First-principles data

r²SCAN run on TiCo2Ir (P4/mmm) finished: formation energy from the elements = -0.4 eV/atom
r²SCAN+U run on LiCoMnO4 (Imma, No. 74) finished: formation energy from the elements = -1.8 eV/atom
PBE run on Sb3O4Cl (P2/c, No. 13) finished: formation energy from the elements = -1.3 eV/atom
r²SCAN+rVV10 run on Sr2AgO3 (Immm, No. 71) finished: formation energy from the elements = -2.2 eV/atom
r²SCAN+rVV10 run on Tl2CdO2 (P-3m1, No. 164) finished: formation energy from the elements = -0.9 eV/atom
r²SCAN+rVV10 run on Sc2Re2C3 (C2/m, No. 12) finished: formation energy from the elements = -0.4 eV/atom
r²SCAN run on Sr2Cu2Ga (C2/c, No. 15) finished: formation energy from the elements = -0.2 eV/atom
r²SCAN run on Ti3Mo2In (P4/mmm, No. 123) finished: formation energy from the elements = -0.2 eV/atom
r²SCAN run on CuReO3F2 (P21/m, No. 11) finished: formation energy from the elements = -1.8 eV/atom
r²SCAN+U run on Rh2MoO6 (P42/mnm, No. 136) finished: formation energy from the elements = -1.4 eV/atom
PBEsol run on ScHf2S4 (Cmmm, No. 65) finished: formation energy from the elements = -1.7 eV/atom
r²SCAN run on BaGa2As2 (I4/mmm, No. 139) finished: formation energy from the elements = -0.6 eV/atom
SevenNet-0 (machine-learned potential) run on GeHfO4 (P-6m2, No. 187) finished: formation energy from the elements = -2.5 eV/atom
r²SCAN run on AgCd (Pm-3m) finished: formation energy from the elements = -0.1 eV/atom; vs measured: formation enthalpy -18 kJ/mol
r²SCAN run on Lu2ZrSeS4 (Cm, No. 8) finished: formation energy from the elements = -2.1 eV/atom
PBEsol run on YNiBeSi (Cmcm) finished: formation energy from the elements = -0.6 eV/atom
r²SCAN+rVV10 run on Li2MnN2 (P-3m1, No. 164) finished: formation energy from the elements = -0.7 eV/atom
r²SCAN run on MoCu2Al (F-43m, No. 216) (remark: doubtful: it includes the strain energy of another functional's geometry) finished: formation energy from the elements = 0.2 eV/atom
r²SCAN run on Rh3HgPb2 (P6/mmm, No. 191) finished: formation energy from the elements = -0.1 eV/atom
r²SCAN run on Zn2Al (Cmmm) finished: formation energy from the elements = 0.0 eV/atom
r²SCAN+D3 run on CdI2-type TiTe2 finished: formation energy from the elements = -0.8 eV/atom; vs measured: formation enthalpy -50.9 kcal/mol, or -0.736 eV/atom
optB86b-vdW run on CsAgBr2 (Cmcm, No. 63) finished: formation energy from the elements = -1.1 eV/atom
r²SCAN run on Hf2VCN2 (P3m1, No. 156) (remark: doubtful) finished: formation energy from the elements = -1.4 eV/atom
r²SCAN run on La3LuSb2 (P-4m2, No. 115) finished: formation energy from the elements = -1.0 eV/atom
PBE run on Ir2Pt3Al2P (P-42m, No. 111) finished: formation energy from the elements = -0.5 eV/atom
PBE run on LiCuMgTe2 (P3m1) finished: formation energy from the elements = -0.6 eV/atom
r²SCAN run on PtAu3Al8 (Pm-3m, No. 221) finished: formation energy from the elements = -0.6 eV/atom
PBE run on Ni4Si3Ge (Pm, No. 6) finished: formation energy from the elements = -0.4 eV/atom
r²SCAN run on Ti2VCN2 (P3m1, No. 156) finished: formation energy from the elements = -1.5 eV/atom
r²SCAN run on TiReTc2 (I4/mmm, No. 139) finished: formation energy from the elements = -0.3 eV/atom
r²SCAN+rVV10 run on InSb-I finished: formation energy from the elements = -0.2 eV/atom; vs measured: formation enthalpy -30.5 kJ/mol, or -0.158 eV/atom (298.15 K)
PBE run on Na8OF3 (R-3m, No. 166) finished: formation energy from the elements = -1.6 eV/atom